Simulation summary

At the DFT-r2SCAN level, ZnTi₄N₂ (space group Cmcm) shows a unscreened plasma energy of free electrons of 3.05 eV, a least unscreened plasma energy over polarisations of 1.99 eV, a lowest plasmon of 15.55 eV, a sunlight absorbed by an opaque piece of 45 %, a daylight through a 10 nm film of 24 % and a width of hyperbolic range of 0.00 eV.
According to r²SCAN+U, MgNiO2 (space group I41/amd) has a gap slope with pressure of 7.3 meV/GPa, a calculated gap slope with log volume of -1.38 eV, a calculated least direct gap slope with log volume of -1.80 eV, a log moment slope with log volume of 0.08 and a hydrostatic bulk modulus of 189 GPa.
According to DFT-r2SCAN, Al₃Sc₉O₂ (space group P3̄m1) has an elastic constant (C11) of 178 GPa, an elastic constant (C12) of 54.1 GPa, an elastic constant (C13) of 41.6 GPa, an elastic constant (C33) of 192 GPa, an elastic constant (C44) of 51.0 GPa and an elastic constant (C14) of -14.5 GPa.
According to r²SCAN+rVV10 with HSE06 band edges, a H interstitial defect (Hᵢ) in Bi₂BaO₄ (space group C2/m) has a transition level above valence band (+1/-1) of 3.16 eV and a transition level below conduction band (+1/-1) of 0.56 eV.
At the SCAN level, KInTe₂O₆ (space group Pnma) shows a calculated least direct gap of 3.22 eV.
At the DFT-r2SCAN level, MoHf₅Si₄ (space group P4/m) shows an energy of formation of -0.8 eV per atom.
According to DFT-HSE06, Mo₂NbO₆ (space group Pc) has a mean altermagnetic splitting in HSE06 of 0.056 eV.
At the DFT-r2SCAN level, PdRhSb₄ (space group P2₁/c) shows a resistivity times mean free path along worst axis of 27.1 ×10⁻¹⁶ Ω m².
According to DFT-r2SCAN, Pd₃MgCa₃ (001) (space group Cmcm) (Ca-terminated, with Pd beneath) has a work function of 2.9 eV.
At the DD-RSH-CAM level, a substitutional Mo impurity at the vanadium site (Mo_V) in zircon-type scandium vanadate (space group I4₁/amd) (remark: further charges may be stable) shows an emission width at 300 K (hole capture at charge 0) of 0.86 eV.
At the DFT-r2SCAN level, Nb₅Hf (space group Cmmm) shows a width of hyperbolic range of 0.00 eV and a mean interband ε2 from 800 to 2500 nm of 48.
According to DFT-r2SCAN, strontium dialuminate (space group Pmn2₁) has an elastic constant (C44) of 25.8 GPa, an elastic constant (C55) of 36.2 GPa and an elastic constant (C66) of 24.2 GPa.
According to DFT-PBEsol, Pb₃S₂Br₂ (space group C2/m) has a volume of 32 Å³ per atom.
At the DFT-r2SCAN level, PdCu6Au (space group P4/mmm) shows a colour CIELAB (L*) of 85, a colour CIELAB (a*) of 2, a colour CIELAB (b*) of 8 and a colour CIELAB (C*) of 8.
As measured, unstrained GeSe (Pnma) has a smallest direct gap of 1.15 eV (single crystal, room-temperature absorption). According to QSGW, orthorhombic germanium selenide (+0.75% strain applied along the [010] axis) has a calculated smallest direct gap of 1.502 eV.
According to DFT-r2SCAN, NaMg₂Se₂O₇H (space group Pnma) has a field gradient Vzz (Na) of 0.42 ×10²¹ V/m², a field gradient's asymmetry (Na) of 0.65, a quadrupole coupling size (Na) of 1.05 MHz, a highest NQR line (Na) of 0.559 MHz, a field gradient Vzz (H) of 4.45 ×10²¹ V/m² and a field gradient's asymmetry (H) of 0.02.